Calculated properties

At the GGA-PBEsol level, xenotime YPO4 (space group I41/amd) shows a mean linear thermal expansion coefficient at 300 K of 4.629 10⁻⁶/K, a thermal expansion coefficient across the c axis at 300 K of 4.349 10⁻⁶/K, a thermal expansion coefficient along the c axis at 300 K of 5.187 10⁻⁶/K, a mean Grüneisen parameter at 300 K of 0.847, a heat capacity at constant pressure at 300 K of 100.62 J/(mol K) and an entropy at 298.15 K of 93.60 J/(mol K). Experiment gives it a linear thermal expansion coefficient of 5.4 10⁻⁶/K (xenotime, high-temperature XRD), a linear thermal expansion coefficient of 6 10⁻⁶/K (zircon, along c, 293 to 1293 K, high-temperature XRD), a heat capacity of 103.81 J/(mol K) (298 K) and a standard entropy of 93.84 J/(mol K) (298.15 K, experimental value quoted from Gavrichev et al. 2010).

According to r²SCAN, Ag5BrCl5 (space group C2/m) has an energy above hull of 9 meV/atom, a cohesive energy of 2.61 eV/atom, a states at Fermi level of 0.37 per eV per atom, an unenhanced Sommerfeld coefficient of 9.7 mJ/(mol K²) and a density of 5.29 g/cm³.

According to PBEsol+DMFT, V6AgAu (space group Pm-3) has an electronic heat capacity coefficient γ of 75.224 mJ/(mol K²).

At the r²SCAN level, BaP3 (space group C2/m) shows an isochoric heat capacity (50 K) of 26.8 J/(mol K), an isochoric heat capacity (100 K) of 52.0 J/(mol K), an isochoric heat capacity (200 K) of 78.8 J/(mol K), an isochoric heat capacity (298 K) of 88.8 J/(mol K), an isochoric heat capacity (600 K) of 96.8 J/(mol K) and an isochoric heat capacity (1000 K) of 98.8 J/(mol K).

According to PBEsol+DMFT, Fe4IrGa5 (space group P4/mmm) has an electronic heat capacity coefficient γ of 51.83 mJ/(mol K²).

At the r²SCAN level, PdCuAl2 (space group P4/mmm) shows an energy above hull of 19 meV/atom, a cohesive energy of 4.36 eV/atom, a states at Fermi level of 0.20 per eV per atom, an unenhanced Sommerfeld coefficient of 1.84 mJ/(mol K²) and a density of 6.84 g/cm³.

At the r²SCAN level, 4H-barium rhodate (BaRhO3) shows an energy above hull of 15 meV/atom, a cohesive energy of 5.05 eV/atom, a states at Fermi level of 0.49 per eV per atom, an unenhanced Sommerfeld coefficient of 5.75 mJ/(mol K²) and a density of 6.95 g/cm³.

According to r²SCAN, CrSnSeF2 (space group P4/mmm) has an energy above hull of 237 meV/atom, a cohesive energy of 3.86 eV/atom, a states at Fermi level of 0.18 per eV per atom, an unenhanced Sommerfeld coefficient of 2.10 mJ/(mol K²), a density of 5.27 g/cm³ and a formation energy with spin-orbit coupling of -1.646 eV/atom.

According to r²SCAN+rVV10, La3Y5Se8 (space group R-3m) has an energy above hull of 9 meV/atom, a cohesive energy of 5.63 eV/atom, a states at Fermi level of 0.50 per eV per atom, an unenhanced Sommerfeld coefficient of 19.0 mJ/(mol K²) and a density of 6.14 g/cm³.

According to r²SCAN, Cu5Sn4 with Bi on 5 of 12 Sn sites (remark: it fails the test of stability) has a volume change on forming from the elements of -8.73 %, a heat of formation of 0.0592 eV/atom and an energy above competing phases of 0.086 eV/atom.

At the r²SCAN level, Sc2MgPd4Sn (space group R-3m) shows an energy above hull of 0.0 meV/atom, a cohesive energy of 4.54 eV/atom, a states at Fermi level of 0.37 per eV per atom, an unenhanced Sommerfeld coefficient of 6.88 mJ/(mol K²), a density of 7.97 g/cm³ and a formation energy with spin-orbit coupling of -0.863 eV/atom.

At the PET-MAD, harmonic, on a structure that the potential relaxed and DFT didn't level, Bi2RuO7 (space group Cmcm) shows a ratio of the lowest phonon gap's upper edge to its lower (1 if there is no gap) by a learned potential of 1.05, a zero-point energy by a learned potential of 59.7 meV per atom and a vibrational entropy at 298 K by a learned potential of 244 J/(mol K).

At the r²SCAN level, ordered BaZnSn0.5Si0.5 (space group P-6m2) shows an energy above hull of 23 meV/atom, a cohesive energy of 3.02 eV/atom, a states at Fermi level of 0.22 per eV per atom, an unenhanced Sommerfeld coefficient of 1.53 mJ/(mol K²), a density of 5.20 g/cm³ and a formation energy with spin-orbit coupling of -0.530 eV/atom.

According to r²SCAN, ZrAl2Ge (space group I4/mmm) has an energy above hull of 36 meV/atom, a cohesive energy of 4.66 eV/atom, a states at Fermi level of 0.40 per eV per atom, an unenhanced Sommerfeld coefficient of 3.80 mJ/(mol K²) and a density of 5.23 g/cm³.

At the r²SCAN level, TaCr3Al2C2 (space group P3m1) shows an energy above hull of 92 meV/atom, a cohesive energy of 5.30 eV/atom, a states at Fermi level of 0.51 per eV per atom, an unenhanced Sommerfeld coefficient of 9.60 mJ/(mol K²), a density of 7.08 g/cm³ and a formation energy with spin-orbit coupling of -0.202 eV/atom.

At the r²SCAN level, SnNb3S6 (space group P63/mcm) shows a vibrational entropy (50 K) of 23 J/(mol K), a vibrational entropy (100 K) of 73 J/(mol K), a vibrational entropy (200 K) of 178 J/(mol K), a vibrational entropy (298 K) of 260 J/(mol K), a vibrational entropy (600 K) of 423 J/(mol K) and a vibrational entropy (1000 K) of 547 J/(mol K).